Simulation summary

| Crystal | Symmetry | System | Functional | Remark | Result | expt. |
|---|---|---|---|---|---|---|
| monoclinic InSb2S4Cl | C2/m, no. 12 | element: Cl | a learned potential, harmonic, on a structure that the potential relaxed and DFT didn't | - | ω_upper/ω_lower of the lowest phonon gap (MLIP, 1 if none) 1; zero-point energy from a machine-learned potential 32.8 meV per atom; MLIP vibrational entropy S_vib at 298 K 275.2 J/(mol K); Cl-projected average phonon frequency ⟨ω⟩ (ML potential) 117 cm⁻¹; rms displacement of Cl along one axis at 298 K from a machine-learned potential 0.142 Å | - |
| Ca9Ge3N2 | P-3m1 | - | r²SCAN | - | E_hull 1 meV per atom; cohesive energy (E_coh) 3.67 eV per atom; DOS at the Fermi level 0.45 per eV per atom; band value of the electronic specific heat coefficient 14.8 mJ/(mol K²); volumetric mass density 3.02 g/cm³ | - |
| cubic TiIrCoAl | F-43m, no. 216 | external pressure of 8 GPa | PBEsol+DMFT | - | Sommerfeld coefficient γ 19.432 mJ/(mol K²) | - |
| orthorhombic MgIrSn | Pnma, no. 62 | - | r²SCAN | - | E_hull 0.0 meV per atom; cohesive energy (E_coh) 4.44 eV per atom; DOS at the Fermi level 0.35 per eV per atom; band value of the electronic specific heat coefficient 2.49 mJ/(mol K²); volumetric mass density 8.98 g/cm³; heat of formation with spin-orbit effects included -0.394 eV per atom | - |
| amorphous La-Al-Hf-O-N (cation ratio La:Al:Hf = 50:40:10, N/(N+O) = 0.31) | - | - | r²SCAN+rVV10 | a learned potential made the glass | vibrational entropy at 300 K 2.55 k_B per atom; ZPE 67.0 meV per atom | - |
| Au5Sn with 2/20 substitution of Au atoms by Pt and 1/4 substitution of Sn atoms by In | - | - | r²SCAN | - | relative volume of formation -4.68 %; enthalpy of formation from the elements -0.0673 eV/atom; energy above the convex hull of competing phases 0.0842 eV/atom | - |
| orthorhombic WMo2Si6 | C222, no. 21 | - | PET-OMAD-S (machine-learned potential) | - | lowest zone-center optical phonon frequency (negative if imaginary) 160.2 cm⁻¹; linear CTE α_avg (300 K) 7.594 ×10⁻⁶ K⁻¹; mode-averaged Grüneisen parameter at T = 300 K 1.757; constant-pressure heat capacity (Cp) at 300 K 194.58 J/(mol K); standard entropy at 298.15 K 192.15 J/(mol K) | - |
| tetragonal CoPt (101) | I4_1/amd, no. 141 | 10.0 Å thick | PBEsol+DMFT | - | Sommerfeld coefficient γ 47.14 mJ/(mol K²) | - |
| rhombohedral Ti2Mn3Fe | R-3m, no. 166 | constrained to the Sc2Mn3Fe lattice | PBEsol+DMFT | - | Sommerfeld coefficient γ 53.508 mJ/(mol K²) | - |
| cubic Eu3SbN | Pm-3m, no. 221 | - | r²SCAN+rVV10 | - | E_hull 0.0 meV per atom; cohesive energy (E_coh) 4.24 eV per atom; DOS at the Fermi level 0.63 per eV per atom; band value of the electronic specific heat coefficient 7.45 mJ/(mol K²); volumetric mass density 7.94 g/cm³; heat of formation with spin-orbit effects included -1.298 eV per atom | - |
| MgRuPdIn | F-43m | -2.4% biaxial strain in the (111) plane | PBEsol+DMFT | - | Sommerfeld coefficient γ 4.988 mJ/(mol K²) | - |
| orthorhombic Sr2CaN | Immm, no. 71 | - | r²SCAN+rVV10 | - | E_hull 91 meV per atom; cohesive energy (E_coh) 3.25 eV per atom; DOS at the Fermi level 0.53 per eV per atom; band value of the electronic specific heat coefficient 5.04 mJ/(mol K²); volumetric mass density 2.95 g/cm³ | - |
| tetragonal HfTi2Zn | P4/mmm, no. 123 | - | r²SCAN | - | E_hull 56 meV per atom; cohesive energy (E_coh) 4.39 eV per atom; DOS at the Fermi level 0.79 per eV per atom; band value of the electronic specific heat coefficient 7.48 mJ/(mol K²); volumetric mass density 8.06 g/cm³; heat of formation with spin-orbit effects included -0.091 eV per atom | - |
| rhombohedral AuAg | R-3m, no. 166 | - | GGA-PBEsol | - | lowest zone-center optical phonon frequency (negative if imaginary) 74.17 cm⁻¹; linear CTE α_avg (300 K) 15.22 ×10⁻⁶ K⁻¹; linear thermal expansion coefficient perpendicular to the c axis at 300 K 15.24 ×10⁻⁶ K⁻¹; linear thermal expansion coefficient parallel to the c axis at 300 K 15.18 ×10⁻⁶ K⁻¹; mode-averaged Grüneisen parameter at T = 300 K 2.782; constant-pressure heat capacity (Cp) at 300 K 50.96 J/(mol K) | Au0.5Ag0.5 (alloy, Fm-3m): linear thermal expansion coefficient = 16.4 10⁻⁶/K (273 to 373 K, weighing in water at several temperatures) |
| orthorhombic Sr4SnBiO | Cmcm, no. 63 | - | r²SCAN+rVV10 | - | E_hull 97 meV per atom; cohesive energy (E_coh) 3.89 eV per atom; DOS at the Fermi level 0.52 per eV per atom; band value of the electronic specific heat coefficient 8.54 mJ/(mol K²); volumetric mass density 5.29 g/cm³; heat of formation with spin-orbit effects included -1.512 eV per atom | - |
| cubic Lu4O | Pm-3m, no. 221 | - | GGA-PBEsol | - | lowest zone-center optical phonon frequency (negative if imaginary) 108.8 cm⁻¹; linear CTE α_avg (300 K) 14.30 ×10⁻⁶ K⁻¹; mode-averaged Grüneisen parameter at T = 300 K 1.637; constant-pressure heat capacity (Cp) at 300 K 125.50 J/(mol K); standard entropy at 298.15 K 207.90 J/(mol K) | - |
| monoclinic Fe2Ni3 | C2/m, no. 12 | - | r²SCAN, quasi-harmonic to first order, at constant pressure, with the electrons' part, if any | - | heat capacity at constant pressure at 300 K (r2SCAN) 120.0 J/(mol K) | - |
| orthorhombic Sc4BiSe2 | Cmcm, no. 63 | - | r²SCAN | - | E_hull 51 meV per atom; cohesive energy (E_coh) 4.63 eV per atom; DOS at the Fermi level 0.55 per eV per atom; band value of the electronic specific heat coefficient 9.17 mJ/(mol K²); volumetric mass density 5.71 g/cm³; heat of formation with spin-orbit effects included -1.269 eV per atom | - |
| hexagonal YCo2Ga3 | P6/mmm, no. 191 | double counting: fixed, bands: r2scan, kelvin: 600 | r²SCAN+DMFT at 600 K with a fixed double counting | - | magnetic-ion PDOS normalized to the total DOS at the poorer DMFT gap edge (0 when the gap is absent or determined by a wide band) 0.00 %; electronic heat capacity coefficient by DMFT 17.64 mJ/(mol K²) | - |
| amorphous HfYOx (Hf:Y = 70:30) | - | - | r²SCAN+rVV10 | a learned potential made the glass | vibrational entropy at 300 K 2.50 k_B per atom; ZPE 64.9 meV per atom | - |
| Sc2IrRhPt2Zn2 | P-4m2 | - | PBEsol+DMFT | - | Sommerfeld coefficient γ 7.360 mJ/(mol K²) | - |
| tetragonal silicon ditelluride (SiTe2) | I-42d, no. 122 | - | r²SCAN+rVV10 | - | S_vib(50 K) 24.6 J/(mol K); S_vib(100 K) 52.8 J/(mol K); S_vib(200 K) 91.8 J/(mol K); S_vib(298 K) 118.2 J/(mol K); S_vib(600 K) 168.0 J/(mol K); S_vib(1000 K) 205.8 J/(mol K) | - |
| orthorhombic Nb12PtSn3 | Pmmm, no. 47 | - | r²SCAN | - | E_hull 10 meV per atom; cohesive energy (E_coh) 6.06 eV per atom; DOS at the Fermi level 1.06 per eV per atom; band value of the electronic specific heat coefficient 39.8 mJ/(mol K²); volumetric mass density 9.46 g/cm³; heat of formation with spin-orbit effects included -0.278 eV per atom | - |
| Pt2ZnSi2 | C2/m | - | r²SCAN | - | E_hull 51 meV per atom; cohesive energy (E_coh) 4.97 eV per atom; DOS at the Fermi level 0.27 per eV per atom; band value of the electronic specific heat coefficient 3.15 mJ/(mol K²); volumetric mass density 10.59 g/cm³; heat of formation with spin-orbit effects included -0.522 eV per atom | - |